| Formula | Symmetry | Method | Result | measured |
|---|---|---|---|---|
| Fr2LiBiBr6 | #225 | r²SCAN+rVV10 shifted to the HSE06 gap | refractive index at long wavelengths 2.01; electronic permittivity 4.04; refractive index at 589 nm 2.09; Abbe number 16; onset of direct absorption at 1 per μm 4.10 eV; theoretical onset above band gap 0.42 eV | - |
| NiSnSbO6 | #15 | r²SCAN+U shifted to the HSE06 gap | refractive index at long wavelengths 2.49; electronic permittivity 6.18; refractive index at 589 nm 2.70; birefringence at long wavelengths 1.087; birefringence at 589 nm 2.349; onset of direct absorption at 1 per μm 1.69 eV | - |
| Al2CrS4 | #2 | r²SCAN shifted to the HSE06 gap | refractive index at long wavelengths 2.45; electronic permittivity 5.99; refractive index at 589 nm 2.58; birefringence at long wavelengths 0.134; birefringence at 589 nm 0.224; onset of direct absorption at 1 per μm 2.51 eV | - |
| SmPS4 | #142 | r²SCAN shifted to the HSE06 gap | refractive index at long wavelengths 2.34; electronic permittivity 5.49; refractive index at 589 nm 2.45; birefringence at long wavelengths 0.042; birefringence at 589 nm 0.049; Abbe number 16 | - |
| CsVO2(SeO3) | #4 | r²SCAN shifted to the HSE06 gap | refractive index at long wavelengths 1.83; electronic permittivity 3.36; refractive index at 589 nm 1.88; birefringence at long wavelengths 0.046; birefringence at 589 nm 0.049; Abbe number 26 | - |
| Cs3KCdCl6 | R-3c | r²SCAN+rVV10 shifted to the HSE06 gap | refractive index at long wavelengths 1.65; electronic permittivity 2.72; refractive index at 589 nm 1.67; birefringence at long wavelengths 0.005; birefringence at 589 nm 0.005; Abbe number 45 | - |
| Sm3BiO3 | #12 | r²SCAN shifted to the HSE06 gap | refractive index at long wavelengths 3.05; electronic permittivity 9.32; refractive index at 589 nm 3.28; birefringence at long wavelengths 0.749; birefringence at 589 nm 0.548; onset of direct absorption at 1 per μm 1.14 eV | - |
| ScI3 | R-3 | r²SCAN shifted to the HSE06 gap+SOC | refractive index at long wavelengths 2.24; electronic permittivity 5.03; refractive index at 589 nm 2.42; birefringence at long wavelengths 0.061; birefringence at 589 nm 0.094; Abbe number 7.8 | - |
| AgZnAlF6 | P-31c | r²SCAN shifted to the HSE06 gap | refractive index at long wavelengths 1.46; electronic permittivity 2.14; refractive index at 589 nm 1.47; birefringence at long wavelengths 0.011; birefringence at 589 nm 0.011; Abbe number 82 | - |
| Tl2USnTe4 | #10 | r²SCAN+rVV10 shifted to the HSE06 gap | refractive index at long wavelengths 3.46; electronic permittivity 12.0; refractive index at 589 nm 3.82; birefringence at long wavelengths 0.155; birefringence at 589 nm 0.955; onset of direct absorption at 1 per μm 1.32 eV | - |
| NaTlAl2Cl8 | #148 | r²SCAN+rVV10 shifted to the HSE06 gap | refractive index at long wavelengths 1.72; electronic permittivity 2.96; refractive index at 589 nm 1.75; birefringence at long wavelengths 0.003; birefringence at 589 nm 0.004; Abbe number 41 | - |
| TiNb2O7 | #1 | r²SCAN shifted to the HSE06 gap | refractive index at long wavelengths 2.19; electronic permittivity 4.80; refractive index at 589 nm 2.27; birefringence at long wavelengths 0.043; birefringence at 589 nm 0.044; Abbe number 21 | TiNb2O7 (alloy, C2/m): refractive index = 2.37 (at 589 nm, spectroscopic ellipsometry) |
| C7H8Br2 | #2 | r²SCAN+rVV10 shifted to the HSE06 gap | refractive index at long wavelengths 1.96; electronic permittivity 3.84; refractive index at 589 nm 2.14; birefringence at long wavelengths 0.529; birefringence at 589 nm 0.850; onset of direct absorption at 1 per μm 2.82 eV | - |
| LaMn2AmO6 | #26 | r²SCAN+U shifted to the HSE06 gap | refractive index at long wavelengths 2.41; electronic permittivity 5.82; refractive index at 589 nm 2.89; birefringence at long wavelengths 0.134; birefringence at 589 nm 0.587; onset of direct absorption at 1 per μm 2.07 eV | - |
| NiMn2Fe3(PO4)6 | #1 | r²SCAN+U shifted to the HSE06 gap | refractive index at long wavelengths 2.21; electronic permittivity 4.91; refractive index at 589 nm 2.10; birefringence at long wavelengths 0.520; birefringence at 589 nm 0.856; onset of direct absorption at 1 per μm 1.42 eV | - |
| LaZnFe2O6 | #6 | r²SCAN+U shifted to the HSE06 gap | refractive index at long wavelengths 3.17; electronic permittivity 10.1; refractive index at 589 nm 2.21; birefringence at long wavelengths 1.568; birefringence at 589 nm 0.914; onset of direct absorption at 1 per μm 1.23 eV | - |
| MnSn2F6 | #164 | r²SCAN+U+rVV10 shifted to the HSE06 gap | refractive index at long wavelengths 1.79; electronic permittivity 3.21; refractive index at 589 nm 1.84; birefringence at long wavelengths 0.109; birefringence at 589 nm 0.130; Abbe number 24 | - |
| Ba3Al4O9 | #2 | r²SCAN shifted to the HSE06 gap | refractive index at long wavelengths 1.70; electronic permittivity 2.87; refractive index at 589 nm 1.72; birefringence at long wavelengths 0.017; birefringence at 589 nm 0.018; Abbe number 52 | - |
| MgNi(OH)2Cl2 | #156 | r²SCAN+U+rVV10 shifted to the HSE06 gap | refractive index at long wavelengths 1.77; electronic permittivity 3.13; refractive index at 589 nm 1.79; birefringence at long wavelengths 0.001; birefringence at 589 nm 0.004; Abbe number 45 | - |
| MgNb2O6 | #136 | r²SCAN shifted to the HSE06 gap | refractive index at long wavelengths 2.25; electronic permittivity 5.05; refractive index at 589 nm 2.33; birefringence at long wavelengths 0.095; birefringence at 589 nm 0.097; Abbe number 20 | - |
| RbTiSbO4 | #11 | r²SCAN shifted to the HSE06 gap | refractive index at long wavelengths 1.90; electronic permittivity 3.59; refractive index at 589 nm 1.95; birefringence at long wavelengths 0.122; birefringence at 589 nm 0.141; Abbe number 21 | - |
| Rb2U2SnTe6 | C2/m | r²SCAN+rVV10 shifted to the HSE06 gap | refractive index at long wavelengths 2.92; electronic permittivity 8.50; birefringence at long wavelengths 0.984; birefringence at 589 nm 1.860; onset of direct absorption at 1 per μm 1.42 eV | - |
| C12H13N7O3 | #2 | r²SCAN+rVV10 shifted to the HSE06 gap | refractive index at long wavelengths 1.77; electronic permittivity 3.14; refractive index at 589 nm 1.82; birefringence at long wavelengths 0.419; birefringence at 589 nm 0.463; Abbe number 21 | - |
| NaNiIrO4 | #74 | r²SCAN+U shifted to the HSE06 gap | refractive index at long wavelengths 2.73; electronic permittivity 7.47; refractive index at 589 nm 2.32; birefringence at long wavelengths 0.780; birefringence at 589 nm 0.816; onset of direct absorption at 1 per μm 0.99 eV | - |